DFT results

BEEF-vdW run on normal spinel zinc ferrite finished: elastic constant C33 = 203 GPa, elastic constant C44 = 78.0 GPa, elastic constant C66 = 78.0 GPa; vs experimental value: C44 75.9 GPa (single crystal, 0 K, ultrasound velocity)
r²SCAN+D3(BJ) run on NiAs-type beryllium selenide finished: energy relative to the zinc blende structure = 542.8 meV/atom
r²SCAN with HSE06 band edges run on type-II clathrate germanium in Fd-3m, substitutional nitrogen impurity, site 8a at 0.12 0.12 0.12, in the growth that favours it most finished: formation energy with Fermi level in mid gap = 2.52 eV
r2SCAN run on MoIn2Ba3O9 in P-3m1 finished: formation energy = -2.53 eV/atom
HSE06 run on CB4Cl6O in R3m finished: calculated band gap = 5.31 eV
r²SCAN+rVV10 run on Ru(0001) on TiSi2(111) (C49 structure) (remark: this method failed its lab check) finished: work of separation = 4.51 J/m², work of adhesion (at most twice the metal's surface energy) = 4.51 J/m², contact angle = 67 degrees
r2SCAN run on Sr2CuO2F2 in I4/mmm finished: bulk modulus = 100 GPa
r2SCAN run on Ga3CoCa in C2/m finished: field gradient Vzz (Ca) = -1.63 ×10²¹ V/m², field gradient's asymmetry (Ca) = 0.85, quadrupole coupling size (Ca) = 1.61 MHz, highest NQR line (Ca) = 0.317 MHz, field gradient Vzz (Co) = 1.39 ×10²¹ V/m², field gradient's asymmetry (Co) = 0.48